Simulation summary

Q: What does GFN1-xTB (tight binding) give for Pt5SSe8Te (P3m1)?
A: The density of states within about 0.4 eV of the Fermi level is 0.308 states/eV per atom.

Task: estimate the HSE06 + spin-orbit coupling result for the GaAsP (37.5% P)–AlGaAs (68.75% Al) heterointerface grown on GaAs(110).
Answer: electron barrier from the first layer into the second 0.132 eV, hole barrier from the first layer into the second 0.270 eV, theoretical first layer's gap 1.548 eV and theoretical second layer's gap 1.950 eV

Task: estimate the r²SCAN result for Ir5 Sc2 Sn1 (Pbam).
Answer: states at the Fermi level per eV per atom of its element (Sc 3d) 0.16, states at the Fermi level per eV per atom of its element (Ir 5d) 0.45, states at the Fermi level per eV per atom of its element (Sn 5s) 0.030 and states at the Fermi level per eV per atom of its element (Sn 5p) 0.17

Q: What does r²SCAN give for hexagonal pentamolybdenum trisilicide?
A: The interband ε2 (3 eV) is 23 and the interband ε2 (5 eV) is 12.

Q: What does r²SCAN give for Ce1 Np1 S3 (Pnma)?
A: The energy above hull is 5 meV/atom, the cohesive energy is 5.74 eV/atom and the density is 6.60 g/cm³.

Task: estimate the r2SCAN+U result for Na1 O9 Pu2 Rb3 (P$\bar{3}$m1).
Answer: nearest neighbours (Pu–O) 1.91 Å, nearest neighbours (Na–O) 2.43 Å and nearest neighbours (Rb–O) 3.01 Å

Q: What does r²SCAN give for Cl18 K2 Nb6 Y1 (R$\bar{3}$)?
A: The site moments (Nb) is 0.10 μB.

Task: estimate the r2SCAN+rVV10 result for As1 Ge3 P2 (C2/m).
Answer: elastic constant (C46) 15.6 GPa

Q: What does r2SCAN shifted to the HSE06 gap give for As1 Be1 Ca1 F1 (P4/nmm)?
A: The refractive index at 589 nm (across c) is 2.89 and the refractive index at 589 nm (along c) is 2.55.

Q: What does r2SCAN, Reuss's bound, as under hydrostatic pressure give for α-BiB3O6 (C2)?
A: The bulk modulus is 28 GPa.
When BiB3O6 (C2) is measured, the bulk modulus is 38 GPa (high-pressure powder XRD).

Task: estimate the r²SCAN result for B5 H2 In1 O10 (C2).
Answer: electrons per atom (filled shells, B 2p) 1.1, band centre from the valence band top (filled shells, B 2p) -5.72 eV, electrons per atom (filled shells, O 2p) 4.9 and band centre from the valence band top (filled shells, O 2p) -3.43 eV

Q: What does r2SCAN+rVV10 give for Bi5 In4 Sr5 (P4nc)?
A: The states at the Fermi level is 0.63 per eV per atom.

Q: What does PBEsol give for Al2 Co1 (Fm$\bar{3}$m)?
A: The bulk modulus is 125 GPa.

Q: What does r2SCAN+rVV10 give for Al1 Te3 Y1 (Ama2)?
A: The hole mass (along a) is 0.20 m_e, the hole mass (along c) is 1.0 m_e and the hole mass (along b) is 2.7 m_e.

Task: estimate the BLYP result for cubic BaTiO3 (Pm-3m).
Answer: elastic constant C33 257 GPa, elastic constant C44 115 GPa and elastic constant C66 115 GPa
In experiments on BaTiO3 (Pm-3m), the C44 is 108 GPa (cubic, single crystal, paraelectric phase).

Q: What does r²SCAN give for ScPd4Au5 (P-1)?
A: The plasma frequency is 4.76 eV, the rms Fermi velocity is 6.95 ×10⁵ m/s, the resistivity times mean free path is 15.8 ×10⁻¹⁶ Ω m², the lowest plasma frequency is 4.09 eV, the highest plasma frequency is 5.55 eV and the resistivity times mean free path along best axis is 12.2 ×10⁻¹⁶ Ω m².